Simulation summary

[SCAN] tetragonal BaSe3 (P-421m, no. 113): theoretical smallest direct gap = 1.420 eV; vs measured: smallest direct gap 1.7 eV (powder, optical absorption edge)
[r²SCAN] D022 NbAl3 (I4/mmm, no. 139): density of states within about 0.2 eV of the Fermi level = 0.111 states/eV per atom
[GGA-PBEsol] trigonal ordered Mg0.5Zn0.5Se (P3m1, no. 156) (remark: without LO-TO splitting): highest zone-center phonon = 292 cm⁻¹
[WC] rock-salt ScSb (Fm-3m, no. 225), (0 0 1) surface, 8.8 Å slab: theoretical band gap = 0.00 eV
[MACE-MPA-0 (machine-learned potential)] monoclinic InAl2Ga3N6 (Cm, no. 8): volume = 12.0 Å³ per atom
[r2SCAN+rVV10] hexagonal CsCdBr3: static dielectric constant = 8.1
[r2SCAN with the coupling to phonons] orthorhombic Ti2Cu2SiP (Pmc21, no. 26): Sommerfeld coefficient γ in r2SCAN = 8.20 mJ/(mol K²)
[GGA-PBEsol] monoclinic K2NbVO6 (C2/m, no. 12): magnetic moment = 0.00 μB per atom
[GGA-PBEsol] cubic Ba2YNbO6 (Fm-3m, no. 225), (1 1 0) surface, 8.9 Å slab: surface energy = 1.32 J/m²
[optB88-vdW] rock-salt TiN (Fm-3m), +2.4% uniaxial strain along [111]: theoretical band gap = 0.00 eV; vs measured: unstrained TiN (rock-salt (B1), Fm-3m): band gap 0 eV (a metal, no gap)
[r²SCAN] MnFeIr2 (I4/mmm): largest atomic moment = 3.49 μB, magnetisation = 0.00 T, size of the spin polarisation at Fermi level = 0.0 %, lead of parallel spins over the best other order = -69.9 meV per magnetic atom
[r²SCAN] MnPSe3 (R-3): magnetisation μ0M in r2SCAN = 0.00 T
[GGA-PBEsol] hexagonal LaAlO3 (P-6m2, no. 187): volume = 16.4 Å³ per atom; vs measured: LaAlO3 (Pm-3m): volume 11.08 Å³/atom (diffraction)
[HSE06@PBE] trigonal ordered Hg0.5Zn0.5S0.75Se0.25 (P3m1, no. 156): theoretical smallest direct gap = 1.214 eV
[r2SCAN, of the electrons alone, at long wavelengths] orthorhombic Na2WO4 (Fddd, no. 70): refractive index = 1.602, birefringence = 0.054; vs measured: Na2WO4 (Fd-3m): refractive index 1.679 (powder, at 589 nm, grain immersion)
[r2SCAN+rVV10] monoclinic SrThTe4 (P21, no. 4): magnetic moment = 0.00 μB per atom